{"compound": "Sc2InN3", "space_group": "I4/mmm", "system": "+2.25% biaxial strain in the (001) plane", "method": "PBEsol", "V/N [Å^3/atom]": 12.0}
{"compound": "Zn8Au2Pt", "space_group": "C2/m", "method": "r2SCAN", "V/N [Å^3/atom]": 15.5}
{"compound": "BiCdSr2As", "space_group": "Cmc21", "method": "r2SCAN+rVV10", "V/N [Å^3/atom]": 31.2}
{"compound": "Cs2AuMnBr6", "space_group": "I4/mmm", "method": "PET-OMat-S (machine-learned potential)", "V/N [Å^3/atom]": 36.6}
{"compound": "ordered Cd0.25Mg0.75O", "space_group": "Cmmm", "method": "vdW-DF-cx", "V/N [Å^3/atom]": 10.7}
{"compound": "niobium germanium carbide MAX phase", "space_group": "P63/mmc", "method": "PBEsol", "V/N [Å^3/atom]": 14.1}
{"compound": "NpTe3", "space_group": "Cmcm", "method": "r2SCAN+rVV10", "V/N [Å^3/atom]": 30.9}
{"compound": "omega-phase titanium", "system": "ε_[0001] = -1.5%, uniaxial", "method": "HSE06", "V/N [Å^3/atom]": 16.7, "experiment": "unstrained Ti (P63/mmc): volume = 17.64 Å³/atom (diffraction)"}
{"compound": "Al4NbY", "space_group": "F-43m", "method": "r2SCANh", "V/N [Å^3/atom]": 17.7}
{"compound": "B3P2S", "space_group": "R-3m", "method": "r2SCAN+rVV10", "V/N [Å^3/atom]": 12.4}
{"compound": "AlGa2BiN4", "space_group": "I-4", "method": "SevenNet-l3i5 (machine-learned potential)", "V/N [Å^3/atom]": 13.3}
{"compound": "Pd8Ta", "space_group": "I4/mmm", "method": "SevenNet-0 (machine-learned potential)", "V/N [Å^3/atom]": 15.6}